First-principles data

Sr₂PtGa₃ [P-6m2, no. 187] by DFT (r2SCAN) => volume 25.1 Å³/atom
Sr₂Ir₂Sn [C2/c, no. 15] by DFT (r2SCAN) => volume 24.8 Å³/atom
SnZrBr₆ [R-3, no. 148] by PET-OMat-S (machine-learned potential) => volume 34.5 Å³/atom
TaMo [P2₁/m, no. 11] by DFT (r2SCAN) => volume 16.7 Å³/atom
Ti₂Co₄GaGe [R-3m, no. 166] by DFT (r2SCAN) => volume 12.2 Å³/atom
La6Co2Ag [Immm] by DFT (r2SCAN) => volume 28.4 Å³/atom
chalcopyrite MgSiP₂, ε_[110] = -3%, uniaxial by DFT (r2SCAN) => volume 20.6 Å³/atom; vs experimental value: unstrained MgSiP2 (I-42d): volume = 20.65 Å³/atom (diffraction)
Rb₁₀Te₄Se [I4/m, no. 87] by r²SCAN+rVV10 => volume 49.0 Å³/atom
BaNiSn [Pnma] by DFT (r2SCAN) => volume 28.4 Å³/atom
Li₃Ba₂USe₆ [C2/m, no. 12] by r²SCAN+rVV10 => volume 27.6 Å³/atom
TaNbWAl [P4/mmm], 2 + 2 superlattice by PET-MAD-S 1.6 (machine-learned potential) => volume 16.8 Å³/atom
Hf₂RhAl₃ [R-3m, no. 166] by MACE-MPA-0 (machine-learned potential) => volume 16.9 Å³/atom
c-Hf₃N₄ by DFT (r2SCAN) => volume 10.8 Å³/atom; vs experimental value: volume = 10.75 Å³/atom (diffraction)
Ga4NP2As [P-4m2] by DFT (r2SCAN) => volume 18.2 Å³/atom
LiTl₃O₄ [I-42m, no. 121] by DFT (r2SCAN) => volume 16.5 Å³/atom
MgHf₂Zr₂ [C2/c, no. 15] by DFT (r2SCAN) => volume 22.5 Å³/atom